Calculated properties

Q: What does PBEsol give for tetragonal NiTiSi2 in P4/nmm, no. 129?
A: The lowest optical phonon frequency at Γ (imaginary shown as negative) is 155.0 cm-1, the average linear CTE at 300 K is 9.141 ppm/K, the overall Grueneisen parameter (T = 300 K) is 1.421, the isobaric heat capacity Cp at T = 300 K is 89.48 J/(mol K) and the S_298.15 is 90.20 J/(mol K).

Q: What does r2SCAN give for tetragonal Ni4ErAs2 in P42/mnm, no. 136?
A: The energy above the ground-state hull is 0.0 meV atom⁻¹, the DOS(EF) is 0.68 per eV per atom, the band value of the electronic specific heat coefficient is 11.27 mJ/(mol K²) and the ρ_calc is 9.57 g/cc.

Task: estimate the PBEsol+DMFT result for Co3CuIn2 in P3m1 (at 4.5 GPa).
Answer: electronic specific heat coefficient 70.20 mJ/(mol K²)

Q: What does r2SCAN+rVV10 give for Sc4BiSb3 in I4/mmm?
A: The energy above the ground-state hull is 5 meV atom⁻¹, the atomization energy per atom is 4.53 eV atom⁻¹, the DOS(EF) is 0.15 per eV per atom, the band value of the electronic specific heat coefficient is 2.88 mJ/(mol K²), the ρ_calc is 6.13 g/cc and the formation energy with SOC is -1.058 eV atom⁻¹.

Task: estimate the PBEsol+DMFT result for trigonal RuZr2 in P-3m1, no. 164.
Answer: electronic specific heat coefficient 9.711 mJ/(mol K²)

Q: What does r2SCAN+rVV10, harmonic give for tetragonal tantalum tetratelluride (TaTe4) in P4/ncc, no. 130?
A: The r2SCAN ratio of the top to the bottom of the first phonon gap (1 if gapless) is 1, the ZPVE (r²SCAN) is 21.5 meV atom⁻¹ and the vibrational contribution to the entropy at 298 K using the r²SCAN functional is 210.0 J/(mol K).

Task: estimate the r2SCAN result for monoclinic V5TiC3 in C2/m, no. 12.
Answer: energy above the ground-state hull 66 meV atom⁻¹, atomization energy per atom 6.20 eV atom⁻¹, DOS(EF) 0.56 per eV per atom, band value of the electronic specific heat coefficient 11.97 mJ/(mol K²) and ρ_calc 5.51 g/cc

Task: estimate the r2SCAN result for 2H-CuYO2.
Answer: average linear CTE at 300 K 1.937 ppm/K, linear thermal expansion coefficient perpendicular to the c axis at 300 K 2.914 ppm/K, linear expansion coefficient α∥c at 300 K -0.018 ppm/K, overall Grueneisen parameter (T = 300 K) 0.328, isobaric heat capacity Cp at T = 300 K 81.08 J/(mol K) and S_298.15 98.08 J/(mol K)

Q: What does PET-MAD, harmonic, on a structure that the potential relaxed and DFT didn't give for monoclinic Al3InO6 in C2/c, no. 15?
A: The upper edge divided by lower edge of the lowest-frequency gap in the phonon spectrum computed with a machine-learning force field (1 without a gap) is 1.05, the vibrational zero-point energy calculated with a machine learning force field is 83.5 meV atom⁻¹ and the MLIP vibrational entropy S_vib at 298 K is 142 J/(mol K).

Task: estimate the r2SCAN result for tetragonal InAg2Mg in P4/mmm, no. 123.
Answer: energy above the ground-state hull 30 meV atom⁻¹, atomization energy per atom 2.59 eV atom⁻¹, DOS(EF) 0.26 per eV per atom, band value of the electronic specific heat coefficient 2.48 mJ/(mol K²) and ρ_calc 7.75 g/cc

Task: estimate the r2SCAN result for triclinic NbTa4Ti2 in P-1, no. 2.
Answer: energy above the ground-state hull 44 meV atom⁻¹, atomization energy per atom 6.77 eV atom⁻¹, DOS(EF) 1.29 per eV per atom, band value of the electronic specific heat coefficient 21.28 mJ/(mol K²), ρ_calc 12.17 g/cc and formation energy with SOC 0.035 eV atom⁻¹

Q: What does r2SCAN+rVV10 give for orthorhombic MnRb2Se2 in Ibam, no. 72?
A: The vib. entropy (50 K) is 43.0 J/(mol K), the vib. entropy (100 K) is 101.0 J/(mol K), the vib. entropy (200 K) is 177.0 J/(mol K), the vib. entropy (298 K) is 224.5 J/(mol K), the vib. entropy (600 K) is 310.5 J/(mol K) and the vib. entropy (1000 K) is 374.0 J/(mol K).

Q: What does r2SCAN+U give for orthorhombic vanadium monoxide (VO) in Pmmn, no. 59?
A: The volume V at T = 300 K is 10.14 A^3/atom, the ρ(300 K) is 5.48 g/cc, the static bulk modulus B0 is 178 GPa, the 0 K bulk modulus is 173 GPa, the 300 K bulk modulus is 170 GPa and the heat capacity at constant pressure (T = 300 K) is 39.8 J/(mol K).
When VO (Fm-3m) is measured, the volume is 8.74 Å³/atom (diffraction), the density is 5.76 g/cm³ (288 to 298 K) and the heat capacity is 45.4 J/(mol K) (298 K).

Q: What does r2SCAN give for tetragonal Ga2CuAgSe4 in I-4, no. 82?
A: The heat capacity at constant volume (50 K) is 74.4 J/(mol K), the heat capacity at constant volume (100 K) is 137.6 J/(mol K), the heat capacity at constant volume (200 K) is 179.2 J/(mol K), the heat capacity at constant volume (298 K) is 189.6 J/(mol K), the heat capacity at constant volume (600 K) is 196.8 J/(mol K) and the heat capacity at constant volume (1000 K) is 198.4 J/(mol K).

Task: estimate the r2SCAN result for HfPt6Ag in P4/mmm.
Answer: energy above the ground-state hull 16 meV atom⁻¹, atomization energy per atom 6.02 eV atom⁻¹, DOS(EF) 0.88 per eV per atom, band value of the electronic specific heat coefficient 16.56 mJ/(mol K²), ρ_calc 19.07 g/cc and formation energy with SOC -0.575 eV atom⁻¹

Task: estimate the PBEsol+DMFT result for tetragonal NiCa2 in I4/mcm, no. 140.
Answer: electronic specific heat coefficient 4.344 mJ/(mol K²)

Q: What does r2SCAN give for hexagonal ruthenium (Ru) in P63/mmc, no. 194?
A: The heat capacity at constant volume (50 K) is 5.0 J/(mol K), the heat capacity at constant volume (100 K) is 15.2 J/(mol K), the heat capacity at constant volume (200 K) is 21.8 J/(mol K), the heat capacity at constant volume (298 K) is 23.5 J/(mol K), the heat capacity at constant volume (600 K) is 24.6 J/(mol K) and the heat capacity at constant volume (1000 K) is 24.8 J/(mol K).
Experiment gives Ru (hcp, P63/mmc) a heat capacity of 24.1 J/(mol K) (at 0 or 20 C, source inconsistent).

Task: estimate the r2SCAN result for monoclinic Ce6B2C3Br3 in P2/m, no. 10.
Answer: atomization energy per atom 5.55 eV atom⁻¹, DOS(EF) 0.46 per eV per atom, band value of the electronic specific heat coefficient 15.1 mJ/(mol K²) and ρ_calc 6.14 g/cc

Q: What does r2SCAN, harmonic give for orthorhombic W2TaB in Cmcm, no. 63?
A: The vibrational contribution to the entropy at 298 K using the r²SCAN functional is 109.6 J/(mol K), the largest vibrational wavenumber at the Brillouin-zone centre (r2SCAN, LO shift omitted) is 602 cm-1, the softest unstable phonon frequency calculated with the r2SCAN functional (negative, or 0 if there is none) is 0 cm-1, the minimum optical phonon frequency at q = 0 (r2SCAN, imaginary given as negative) is 99 cm-1, the ⟨ωph⟩ (r2SCAN) is 250 cm-1 and the ZPVE (r²SCAN) is 46.5 meV atom⁻¹.

Q: What does PBEsol+DMFT give for tetragonal NiV in P4/mmm, no. 123?
A: The electronic specific heat coefficient is 6.222 mJ/(mol K²).

Task: estimate the r2SCAN result for Sc3Zn4In2 in C2/m.
Answer: energy above the ground-state hull 17 meV atom⁻¹, atomization energy per atom 2.97 eV atom⁻¹, DOS(EF) 0.55 per eV per atom, band value of the electronic specific heat coefficient 11.70 mJ/(mol K²) and ρ_calc 6.02 g/cc

Q: What does r2SCAN+rVV10 give for FeTaTe5 in Cmcm?
A: The energy above the ground-state hull is 30 meV atom⁻¹, the atomization energy per atom is 3.90 eV atom⁻¹, the DOS(EF) is 0.36 per eV per atom, the band value of the electronic specific heat coefficient is 5.88 mJ/(mol K²), the ρ_calc is 7.69 g/cc and the formation energy with SOC is -0.210 eV atom⁻¹.

Q: What does r2SCAN give for tetragonal RhMn2V3 in P4/mmm, no. 123?
A: The energy above the ground-state hull is 60 meV atom⁻¹, the atomization energy per atom is 4.57 eV atom⁻¹, the DOS(EF) is 0.62 per eV per atom, the band value of the electronic specific heat coefficient is 8.76 mJ/(mol K²) and the ρ_calc is 7.49 g/cc.

Q: What does r2SCAN give for monoclinic Pt2Pd8Mg in C2/m, no. 12?
A: The energy above the ground-state hull is 25 meV atom⁻¹, the atomization energy per atom is 4.37 eV atom⁻¹, the DOS(EF) is 1.32 per eV per atom, the band value of the electronic specific heat coefficient is 34.1 mJ/(mol K²), the ρ_calc is 12.72 g/cc and the formation energy with SOC is -0.201 eV atom⁻¹.